Calculated properties

DFT (r2SCAN) predicts that the V-Mo compound VMo7 (space group P4/mmm, tetragonal) has an energy width ΔE of the hyperbolic window of 0.00 eV and a mean ε2 over 800–2500 nm (interband only, no Drude term) of 27. DFT (r2SCAN) gives YAgSi (space group P-62m) a formation energy per atom of -0.65 eV/atom. r2SCAN+rVV10 gives hafnium tin oxide (HfSnO3) (space group R-3, rhombohedral) a mean Hf Bader volume of 9.9 Å^3, a mean Sn Bader volume of 27.4 Å^3 and a mean O Bader volume of 15.4 Å^3. DFT (r2SCAN) gives Li2CdGeCl6 (space group R3) a chlorine 3p band centre (filled states only, valence band top at zero) of -2.30 eV. DFT (r2SCAN) gives tungsten molybdenum nitride (W2MoN5) (space group Cmcm, orthorhombic) a net spin moment of 0.00 μB/atom. DFT (r2SCAN) predicts that the La-Zn-Al compound LaZn2Al2 (space group P4/nmm, tetragonal) has a PDOS(E_F) of lanthanum 5d orbitals per eV per atom of La of 0.64, a PDOS(E_F) of lanthanum 4f orbitals per eV per atom of La of 0.067, a PDOS(E_F) of zinc 3d orbitals per eV per atom of Zn of 0.012 and a PDOS(E_F) of aluminum 3p orbitals per eV per atom of Al of 0.27. DFT (r2SCAN) gives titanium niobium tin carbide (Ti3NbSn2C2) (space group P3m1, trigonal) an electronic density of states at the Fermi level N(E_F) of 0.49 per eV per atom. r2SCAN+rVV10 predicts that lithium gallium bromide (Li4GaBr5) (space group P3m1, trigonal) has a minimum Li–Br interatomic distance of 2.49 Å and a minimum Ga–Br interatomic distance of 2.91 Å. DFT (r2SCAN) gives the Ni-Pt compound Ni3Pt2 (space group P-1, triclinic) an incompressibility of 220 GPa. DFT (r2SCAN) predicts that barium hafnium zirconium oxide (Ba2HfZrO6) (space group Fm-3m, cubic) (at a temperature of 300 K) has a wavenumber below which vibrational modes carry 50% of the heat current of 119 cm-1 and a wavenumber below which vibrational modes carry 90% of the heat current of 290 cm-1. DFT (r2SCAN) predicts that the Rh-Pd-Sn compound RhPd2Sn4 (space group R-3m, rhombohedral) has a λ_dip (reflectance) of 700 nm and a reflectance at the dip of 53 %. PBE0 gives FeSi-type RuGe a computed minimum vertical gap between the valence and conduction bands of 1.43 eV. In the lab, it shows a band gap of 0.15 eV (B20 cubic, ceramic, electrical resistivity). DFT (r2SCAN) predicts that Mg substituting for Al (site 1 of 4) in Al7 As1 P6 (space group Imm2, orthorhombic) (1 out of 14) has a substitution energy E_sub of 1.36 eV. r2SCAN+rVV10 gives glassy Se89In11 (remark: a learned potential made the glass) a mass density (ρ) of 4.55 g/cm³. r2SCAN+SOC predicts that lithium magnesium yttrium sulfide (Li2MgY3S6) (space group C2/m, monoclinic) (+0.75% shear deformation between [001] and [010]) has a density of states within about 0.4 eV of the Fermi energy of 0.228 states/eV per atom. r2SCAN+D4 predicts that Zn2GeO4 (zinc germanate) (space group R-3, rhombohedral) has a formation energy per atom of -1.77 eV/atom.